Simulation summary

Crystal & Symmetry & Case & Functional & Remark & Result & experiment \\
\hline
cubic MgPd(110)/orthorhombic PdS2(001) junction & - & - & r²SCAN+rVV10 & - & shortest interatomic distance across the interface 2.37 Å; interface dipole (ID) -0.44 eV & - \\
EuBe8As2P4 & Immm, orthorhombic & - & HSE06 & - & calculated minimum vertical gap between the valence and conduction bands 0.21 eV & - \\
RbLi2As & R-3m, rhombohedral & - & MS2 & - & V/N 25.4 Å^3/atom & - \\
C11H8N3NiS4 & P-1, triclinic & - & r²SCAN+rVV10 & - & net magnetic moment μ 0.04 Bohr magnetons per atom & - \\
α-GaN & - & C_N-C_N pair & HSE06 & - & binding energy of the complex (positive = bound) for Fermi energy at mid-gap -0.38 eV; binding energy of the complex (positive = bound) for Fermi energy at the conduction band edge -0.47 eV; binding energy of the complex (positive = bound) for neutral defects 0.45 eV & - \\
CuTl3Sb2Te2 & P-4m2, tetragonal & - & r²SCAN+SOC & doubtful: it includes the strain energy of another functional's geometry & enthalpy of formation -0.04 eV per atom & - \\
Sc3RuPt2Ga3 & P-62m, hexagonal & - & r2SCAN & - & resistivity temperature coefficient α at 300 K 0.36 % per K; resistivity ρ at T = 77 K 9.5 μΩ-cm; electrical resistivity ρ at 300 K of a 8 nm wire oriented along the most favourable of the three axes 66 μΩ-cm; 300 K current-weighted mean free path of conduction electrons 4.2 nm; τ_Drude (300 K) 8.6 fs; carrier thermal conductivity at 300 K according to the Wiedemann–Franz law 13 W m⁻¹ K⁻¹ & - \\
Li2Ni2Si & R-3m, rhombohedral & - & r2SCAN & - & net magnetic moment μ 0.00 Bohr magnetons per atom & - \\
Sr2CrO5 & C2/m, monoclinic & negative charge carriers (e⁻) & HSE06 with spin–orbit coupling & The electrons are so heavy that they may hop rather than move in bands, which the calculation assumes & S (900 K, doping 1e+18 cm⁻³) -869 uV/K; S (900 K, doping 1e+19 cm⁻³) -670 uV/K; S (900 K, doping 1e+20 cm⁻³) -472 uV/K; S (900 K, doping 1e+21 cm⁻³) -272 uV/K & - \\
KBa2SrTi2Ta2O12 & P-4m2, tetragonal & temperature: 300 & PET-MAD, anharmonic (SCPH), static frequency at 300 K, on a structure that the potential relaxed and DFT didn't & - & static frequency of the lowest Γ-point optical phonon at 300 K from SCPH with a machine-learned potential 100 cm⁻¹ & - \\
BaCu2SnS4 & P3121 & - & r²SCAN0 & - & calculated energy gap 2.75 eV & band gap 1.96 eV (powder) \\
CaCeAg2Cl8 & P2/m, monoclinic & - & r²SCAN+rVV10 shifted to the HSE06 gap & - & index of refraction for b-polarized light (589 nm) 2.21; real part of the refractive index at 589 nm with the electric field 38° off the a axis 2.78; n at 589 nm along the indicatrix axis 36° from the crystallographic c axis 3.25 & - \\
LaPmBr5 & P21/m & - & HSE06 & 4f levels left out & calculated energy gap 0.93 eV & - \\
KTlSiS3 & C2/m, monoclinic & - & r²SCAN+rVV10 & - & electric field gradient (EFG) V_zz at silicon nuclei -2.64 ×10²¹ V/m²; EFG asymmetry parameter η at the Si site 0.97 & - \\
TlBiS2 & R-3m, rhombohedral & - & r²SCAN+rVV10 and r²SCAN & - & frequency of the strongest IR mode 87 cm⁻¹; IR intensity of the most intense mode 2647 km/mol; sum of IR intensities 3527 km/mol; wavenumber of the highest-lying longitudinal polar phonon 241 cm⁻¹ & - \\
CsKZnH4 & Cmcm, orthorhombic & - & r2SCAN & - & energy above the hull (EAH) 52 meV per atom; cohesive energy E_c 2.05 eV per atom; mass per unit volume 2.76 g/cm^3 & - \\
Hf3ZrN & Pm-3m, cubic & - & PBEsol & - & softest optical mode frequency at q = 0 (negative if unstable) 118.3 cm⁻¹; e-ph coupling constant 0.444; conduction-electron mean free path at 300 K 4.593 nm & - \\
LiVO3 & P21/c, monoclinic & - & a fit to the RPA's screening (on r²SCAN's bands) & - & screening parameter μ 1.33 Å⁻¹ & - \\
Ba2AgSbO6 & I4/m, tetragonal & - & r2SCAN & - & static k value 19.4 & - \\
Bi2ZnO5 & Pbca, orthorhombic & - & r2SCAN & - & electron density-of-states effective mass 0.41 m₀; electron effective density of states (Nc) at 300 K 6.5e+18 per cm³; ΔE to next CB 0.31 eV; m_h* 6.2 m₀; density-of-states mass m_d* for holes 6.3 m₀; N_v at 300 K 4e+20 per cm³ & - \\
ScRhAs & P-62m & - & r²SCAN+SOC & - & average DOS within approximately ±0.2 eV of the Fermi level 0.700 states/eV per atom & - \\
Mn2Au & I4/mmm, tetragonal & - & r2SCAN & - & average volume of manganese atoms by Bader partitioning 12.5 Å3; average volume of gold atoms by Bader partitioning 21.9 Å3 & - \\
AsSe2 & C2 & - & r²SCAN+rVV10 & - & avg. Bader charge (As) 0.56 e; avg. Bader charge (Se) -0.28 e & - \\
Cs2TaF2Br4 & C2/m & (110) surface, 12.2 Å film & PBEsol & - & work function φ 3.35 eV & - \\